With r2SCAN+rVV10, we obtain for Tl2MnVI6 in Fm-3m an effective hole mass mh* along the direction of largest mass of 3.29 m0, an energy separation between the highest and second-highest valence bands at the VBM k-point of 0.00 eV, a minimum energy separation to the next conduction band for states near the CBM of 0.94 eV and a minimum VB1–VB2 splitting over states near the VBM of 0.00 eV.

Calculations on TlSbS₂ in P2₁/c, #14 with r2SCAN+rVV10 yield an effective hole mass mh* along the direction of largest mass of 1.32 m0, an energy separation between the highest and second-highest valence bands at the VBM k-point of 0.33 eV, a minimum energy separation to the next conduction band for states near the CBM of 0.00 eV, a minimum VB1–VB2 splitting over states near the VBM of 0.26 eV and a maximum electron or hole effective mass over all directions of 1.32 m0.

With r2SCAN+rVV10, we obtain for Ba₃B₂O₆ in R3̄c, #167 an effective hole mass mh* along the direction of largest mass of 16.81 m0, an energy separation between the highest and second-highest valence bands at the VBM k-point of 0.02 eV, a minimum energy separation to the next conduction band for states near the CBM of 0.03 eV, a minimum VB1–VB2 splitting over states near the VBM of 0.00 eV, a splitting between the spin-up and spin-down conduction band minima of 0.00 eV and a depth of the highest opposite-spin valence state below the valence band maximum of 0.00 eV.

With r2SCAN+rVV10, we obtain for tetragonal CuI an effective hole mass mh* along the direction of largest mass of 1.20 m0, an energy separation between the highest and second-highest valence bands at the VBM k-point of 0.00 eV, a minimum energy separation to the next conduction band for states near the CBM of 1.31 eV and a minimum VB1–VB2 splitting over states near the VBM of 0.00 eV. Experiment gives CuI (F-43m) a hole mass of 1.4 m_e (from emission band temperature shift, exciton-electron collision emission).

With DFT (r2SCAN), we obtain for Sr2CoO3 in C2/m an effective hole mass mh* along the direction of largest mass of 22.59 m0, an energy separation between the highest and second-highest valence bands at the VBM k-point of 0.11 eV, a minimum energy separation to the next conduction band for states near the CBM of 0.64 eV and a minimum VB1–VB2 splitting over states near the VBM of 0.01 eV.

Calculations on Mn₂SbI in R3̄m, #166 with r2SCAN+rVV10 yield an effective hole mass mh* along the direction of largest mass of 1.34 m0, an energy separation between the highest and second-highest valence bands at the VBM k-point of 0.00 eV, a minimum energy separation to the next conduction band for states near the CBM of 0.75 eV and a minimum VB1–VB2 splitting over states near the VBM of 0.00 eV.

Calculations on AlGeTe in R3̄m, #166 with r2SCAN+rVV10 yield an effective hole mass mh* along the direction of largest mass of 1.05 m0, an energy separation between the highest and second-highest valence bands at the VBM k-point of 0.51 eV, a minimum energy separation to the next conduction band for states near the CBM of 1.17 eV, a minimum VB1–VB2 splitting over states near the VBM of 0.41 eV and a mean valence-band hole mass parallel to the layers of 1.05 m0.

Calculations on Sn4TeSe3 in Pm with DFT (r2SCAN) yield an effective hole mass mh* along the direction of largest mass of 7.13 m0, an energy separation between the highest and second-highest valence bands at the VBM k-point of 0.48 eV, a minimum energy separation to the next conduction band for states near the CBM of 0.20 eV, a minimum VB1–VB2 splitting over states near the VBM of 0.35 eV and an average intralayer effective mass of electrons at the r²SCAN level of 0.38 m0.

Calculations on TaInPb₂O₆ in R3, #146 with DFT (r2SCAN) yield an effective hole mass mh* along the direction of largest mass of 2.01 m0, an energy separation between the highest and second-highest valence bands at the VBM k-point of 0.74 eV, a minimum energy separation to the next conduction band for states near the CBM of 1.07 eV, a minimum VB1–VB2 splitting over states near the VBM of 0.24 eV, a splitting between the spin-up and spin-down conduction band minima of 0.00 eV and a depth of the highest opposite-spin valence state below the valence band maximum of 0.00 eV.

With DFT (r2SCAN), we obtain for InMg₂SbO₆ in R3, #146 an effective hole mass mh* along the direction of largest mass of 4.87 m0, an energy separation between the highest and second-highest valence bands at the VBM k-point of 0.18 eV, a minimum energy separation to the next conduction band for states near the CBM of 3.86 eV and a minimum VB1–VB2 splitting over states near the VBM of 0.02 eV.

Calculations on Pd2ICl3 in P1 with r2SCAN+rVV10 yield an effective hole mass mh* along the direction of largest mass of 3.49 m0, an energy separation between the highest and second-highest valence bands at the VBM k-point of 0.71 eV, a minimum energy separation to the next conduction band for states near the CBM of 0.17 eV, a minimum VB1–VB2 splitting over states near the VBM of 0.60 eV, a maximum electron or hole effective mass over all directions of 3.49 m0 and a heavier of the conduction- and valence-band DOS masses of 1.48 m0.

Calculations on CaSi₂H₄I₂ in Fmm2, #42 with DFT (r2SCAN) (remark: or more) yield an effective hole mass mh* along the direction of largest mass of 50 m0.

Calculations on BS in P3̄m1, #164 with r2SCAN+rVV10 yield an effective hole mass mh* along the direction of largest mass of 1.94 m0, an energy separation between the highest and second-highest valence bands at the VBM k-point of 1.74 eV, a minimum energy separation to the next conduction band for states near the CBM of 0.45 eV and a minimum VB1–VB2 splitting over states near the VBM of 1.64 eV. Experiment gives BS (R-3m) a hole mass of 0.93 m_e (in the basal plane, 295 K, micro-ARPES).

With a calculation of effective masses (r2SCAN on HSE06's structure, without spin-orbit coupling), we obtain for HgK₂O₂ in I4/mmm, #139 (remark: or more) an effective hole mass mh* along the direction of largest mass of 50 m0.

Calculations on Cu2WSe4 in I-42m with DFT (r2SCAN) yield an effective hole mass mh* along the direction of largest mass of 16.23 m0, an energy separation between the highest and second-highest valence bands at the VBM k-point of 0.06 eV, a minimum energy separation to the next conduction band for states near the CBM of 0.00 eV, a minimum VB1–VB2 splitting over states near the VBM of 0.00 eV, a splitting between the spin-up and spin-down conduction band minima of 0.00 eV and a depth of the highest opposite-spin valence state below the valence band maximum of 0.00 eV.

Calculations on Ga₁₃Cu₉S₂₄ in P4̄, #81 with a calculation of effective masses (r2SCAN on HSE06+D3's structure, without spin-orbit coupling) (remark: or more) yield an effective hole mass mh* along the direction of largest mass of 50 m0.

With r2SCAN+rVV10, we obtain for Ge₂OHBr in Cm, #8 an effective hole mass mh* along the direction of largest mass of 2.41 m0, an energy separation between the highest and second-highest valence bands at the VBM k-point of 0.32 eV, a minimum energy separation to the next conduction band for states near the CBM of 0.71 eV, a minimum VB1–VB2 splitting over states near the VBM of 0.23 eV and an average in-plane electron effective mass of 0.05 m0.